[r2SCAN+U, scaled to measurement] CaCdBe(SO₄)F₄ [Amm2]: energy of Mn²⁺'s emission from r2SCAN+U = 2.48 eV
[r2SCAN meta-GGA] TiIr on 3C-SiC(001): interface energy = 0.50 J/m²
[Boltzmann equation in the hybrid HSE06] ErWB₄ [Pbam], temperature: 300: mean lattice thermal conductivity at 300 K by the Boltzmann equation in HSE06 = 40.34 W/(m K), lattice thermal conductivity in its worst direction at 300 K by the Boltzmann equation in HSE06 = 34.62 W/(m K), ratio of the best direction's lattice thermal conductivity to the worst's at 300 K by the Boltzmann equation in HSE06 = 1.34, mean width of the phonons, as a share of their frequency, at 300 K by the Boltzmann equation in HSE06 = 0.32 %, share of the lattice thermal conductivity that is tunnelling between modes at 300 K by the Boltzmann equation in HSE06 = 0.63 %
[DFT (PBEsol)] AgCu₂Al [P4mm], neutral Ag-on-Cu antisite defect (8-fold site), 32-atom supercell: density of states within about 0.4 eV of the Fermi level = 0.267 states/eV per atom
[AMSET without the carriers' screening of phonons (r2SCAN's bands fitted to HSE06's, with spin-orbit coupling)] Nb₂Pd₃Se₈ [Pbam]: share of polar phonons in the pure crystal's scattering of holes at 600 K = 80 %, ratio of the best axis's peak power factor with holes at 600 K by AMSET to the worst axis's at that doping = 8.8, peak power factor with holes at 600 K by AMSET along the best axis = 41.0 μW/(cm K²), conductivity with 10¹⁹ holes per cm³ at 600 K by AMSET = 26 S/cm, mobility with 10¹⁹ holes per cm³ at 600 K by AMSET = 16 cm²/(V s)
[r2SCAN meta-GGA] ordered Co₃Ge₀.₅Si₀.₅ [P4/mmm]: log moment slope with log volume = 0.52, hydrostatic bulk modulus = 203 GPa
[r2SCAN meta-GGA] Mg₄Sb₂O₉ [P3̄c1]: bulk modulus = 156 GPa
[r2SCAN+rVV10] ordered Ba₂NI₀.₂Cl₀.₈ [R3̄m]: nearest neighbours (Ba–N) = 2.78 Å, nearest neighbours (Ba–Cl) = 3.31 Å, nearest neighbours (Ba–I) = 3.61 Å
[r2SCAN meta-GGA] CrMnFe6 [R-3m] (remark: metallic, and in good metals electrons carry most of the heat): Debye temperature = 419 K, minimum lattice thermal conductivity = 1.2 W/(m K)
[r2SCAN meta-GGA] MgRhIn₅ [P4/mmm]: interband ε2 (3 eV) = 11, interband ε2 (5 eV) = 3.7
[r2SCAN meta-GGA] NaAu₂ [Fd3̄m]: plasma energy = 5.8 eV, root mean square Fermi speed = 1.04 ×10⁶ m/s, coupling weighted logarithmic mean phonon energy = 7.6 meV, coupling weighted root mean square phonon energy = 9.4 meV, lambda times mean square phonon energy = 27 meV², phonon energy below which half of lambda lies = 7.1 meV
[r2SCAN with HSE06 band edges] Bi2Mg4O9 [P-3c1], Mg vacancy, site 4d at 1/3 2/3 0.31 (remark: further charges may be stable): transition level above valence band (-1/-2) = 1.69 eV, transition level below conduction band (-1/-2) = 1.16 eV
[r2SCAN+rVV10 shifted to the HSE06 gap] C₂H₃O₃PPb [R3̄]: refractive index at long wavelengths = 1.79, electronic permittivity = 3.20, refractive index at 589 nm = 1.82, birefringence at long wavelengths = 0.051, birefringence at 589 nm = 0.059, Abbe number = 33
[DFT-LDA] AlBN₂ [P4̄m2], at 5 GPa: calculated band gap = 3.0 eV
[rVV10] ClF₅ (chlorine(V) fluoride) [Cmc2₁]: lowest optical phonon at the zone centre (negative if imaginary) = -31.40 cm⁻¹
[AM05] NaMgF3 [Pnma]: bulk modulus = 68 GPa; vs experiment: bulk modulus 81 GPa (orthorhombic perovskite, powder, XRD equation of state)
[r2SCAN+rVV10] cubic ZrO₂(110) deposited on RbDyO₂(101̄4), coincidence cell 2: work of separation = 1.66 J/m², shortest distance across = 2.10 Å, interface dipole = 2.38 eV
[r2SCAN+rVV10] Sr₃Pd₄Sb₄ [Immm]: mean Bader basin volume (Sr) = 19.7 Å³, mean Bader basin volume (Pd) = 24.6 Å³, mean Bader basin volume (Sb) = 29.9 Å³
[r2SCAN+rVV10] Tl₄As [P4/nbm]: absorption of a small sphere in water (400 to 700 nm) = 13 μm²/μm³, absorption of a small sphere in water (700 to 1350 nm) = 4.6 μm²/μm³
[r2SCAN+rVV10] amorphous Ga₁₃Ge₂₅Sb₃₂Se₃₀ (at.%) (remark: a learned potential made the glass; this method failed its lab check; its conductivities tend to be low): Allen-Feldman thermal conductivity at 300 K = 0.185 W/(m K), thermal diffusivity at 300 K = 0.129 mm²/s
[r2SCAN + spin-orbit coupling] Cu₂AlBSe₄ [I4̄]: undoped conductivity over relaxation time (a, 900 K) = 8.7e-05 ×10¹⁸ per Ω m s, undoped conductivity over relaxation time (c, 900 K) = 8.2e-05 ×10¹⁸ per Ω m s
[r2SCAN meta-GGA] Hf₆FeAs₂ [P6̄2m]: sizes of spin moments (with spin-orbit coupling, Fe) = 1.41 μB
[r2SCAN+rVV10] C₁₂H₁₂N₂OS [P2₁]: mean Bader charge (C) = 0.19 e, mean Bader charge (H) = 0.13 e, mean Bader charge (O) = -1.12 e, mean Bader charge (N) = -1.31 e, mean Bader charge (S) = -0.03 e
[PET-MAD-S 1.6 (machine-learned potential)] PtPd₂Ga [Fmmm]: shear modulus (Hill average) = 50.00 GPa, Young's modulus (Hill average) = 136.4 GPa, highest zone-centre vibration of the computed cell = 232.6 cm⁻¹, Poisson's ratio (Hill average) = 0.364, longitudinal speed of sound in a polycrystal = 4.190 km/s, transverse speed of sound in a polycrystal = 1.936 km/s
[rMS-RPBEl] wurtzite zinc(II) selenide [P6₃mc], +1% strain applied along the [112̄0] axis: energy relative to the unstrained cell = 0.561 meV/atom, uniaxial stress, positive in tension = 0.715 GPa
[DFT (PBEsol)] Ta₃Al₂N [P4₁32]: net magnetic moment = 0.0 μB/atom
[r2SCAN+U] Ba3Fe2GaO9 [P-3m1]: interband ε2 (3 eV) = 7.7, interband ε2 (5 eV) = 0.84
[r2SCAN+U] TlBa₂PuF₈ [I4̄m2]: nearest neighbours (Pu–F) = 2.42 Å, nearest neighbours (Ba–F) = 2.67 Å, nearest neighbours (Tl–F) = 2.79 Å
[r2SCAN meta-GGA] Ag3AsO4 [P-43n], +3% biaxial strain in the (001) plane, other dimensions held (remark: without LO-TO splitting): highest zone-center phonon frequency = 751 cm-1
[r2SCAN+rVV10] Pmc21 ScAlN2(010) [wurtzite (10-10)] on Pca21 HfO2(100): work of separation = 2.14 J/m², shortest distance across = 2.05 Å, interface dipole = -2.22 eV
[r2SCAN meta-GGA] Sr₂CaMoN₄ [Pmn2₁]: electronic permittivity = 4.87, ionic permittivity = 6.07, refractive index = 2.21, birefringence = 0.042, reflectance below the gap = 0.142, electronic polarisability = 19.8 Å³ per formula unit
[PET-OMat-S (machine-learned potential)] ordered WAl₀.₅Ga₀.₅S₄ [Cm], applied [010]–[100] shear of +2.25%: lowest optical phonon at the zone centre (negative if imaginary) = 78.61 cm⁻¹